DFT results

r2SCAN predicts that TiIrGa (space group Pnma) has a V/N of 15.2 Å^3/atom.
vdW-DF-cx predicts that H_O in calcite-type MgCO₃ (on 1 of 18 sublattice sites) has a theoretical max. energy gap near EF of 4.142 eV and a theoretical highest occupied to lowest unoccupied eigenvalue gap of 0.650 eV.
PBE predicts that KY₂AsTe₂ (space group P-3m1) has a V/N of 31.7 Å^3/atom.
r2SCAN+rVV10 gives Zn₂NF (space group P2₁2₁2₁) a crystal density of 4.97 g/cm^3, an E_hull (compound itself excluded from the hull) of -4 meV atom⁻¹ and an atomization energy per atom of 3.29 eV/atom.
PBEsol gives B2 ScAg (space group Pm-3m) an a-axis lattice constant of 3.382 angstrom, a crystal density of 6.562 g/cm^3 and a nearest-neighbor distance averaged over all atoms of 2.929 angstrom. As measured, ScAg (Pm-3m) has a = 3.412 Å (experimental lattice constant quoted from earlier work).
MACE-MPA-0+D3(BJ) (machine-learned potential) predicts that an ultrathin sheet of 1T-HfSe₂ (1-layer slab) has a cleavage energy of 0.44 J m-2.
r2SCAN gives the zirconium chloride ZrCl₄ (space group C2/m) a high-frequency dielectric constant ε∞ of 3.48.
Boltzmann equation in PET-MAD, on a structure that the potential relaxed and DFT didn't gives Ba₂CuPO (space group P6₃/mmc) (temperature: 300) a proportion of lattice thermal conductivity due to interband phonon tunnelling at 300 K (Boltzmann transport, machine-learned interatomic potential) of 8 %, a relative weight of the four-phonon channel in the scattering of phonons that carry heat, from MLIP-based Boltzmann transport at 300 K of 12 % and a Λ50 at 300 K (phonon BTE, MLIP) of 16.3 nm.
r2SCAN predicts that Nb₂NO₆F (space group Cm) has a net magnetic moment μ of 0.00 μB/atom.
r2SCAN gives the calcium lutetium hafnium oxide CaLu₂HfO₆ (space group P2₁) a crystal density of 8.57 g/cm^3, an E_hull (compound itself excluded from the hull) of 51 meV atom⁻¹ and an atomization energy per atom of 7.12 eV/atom.
r2SCAN predicts that Pb₂Cu₂OF₆ (space group P1) has a largest site-resolved magnetic moment of 0.79 μB, a magnetisation μ0M of 0.07 T and an energy change from FM to the most stable non-FM ordering of -20.1 meV per magnetic atom.
PBE gives Sc3Zr (space group I4/mmm) a crystal density of 3.93 g/cm^3, an E_hull (compound itself excluded from the hull) of 44 meV atom⁻¹, an atomization energy per atom of 4.61 eV/atom and a DOS at EF of 1.51 per eV per atom.
r2SCAN predicts that the lithium niobium sulfide Li₂NbS₃ (space group P-1) has a V/N of 16.9 Å^3/atom.
r2SCAN+rVV10 gives the sodium osmium phosphide NaOs₂P₂ (space group I4/mmm) a theoretical band gap of 0.00 eV.
PBE gives the potassium magnesium arsenide KMgAs (space group P4/nmm) a V/N of 27.4 Å^3/atom.
r2SCAN+rVV10 predicts that HfSnO3 (space group R-3) has a crystal density of 6.74 g/cm^3 and an atomization energy per atom of 6.50 eV/atom.